DFT-PBEsol run on alpha-Ta2C [P-3m1, no. 164] finished: average volume per atom = 13.6 Å³ per atom [measured: volume = 13.77 Å³/atom (293 K, diffraction)]
DFT-PBE run on CsCr5Te2Se6 [C2/m] finished: volumetric mass density = 5.49 g/cc, E_compound − E_competing phases = 2 meV atom⁻¹, crystal binding energy relative to isolated atoms = 3.56 eV per atom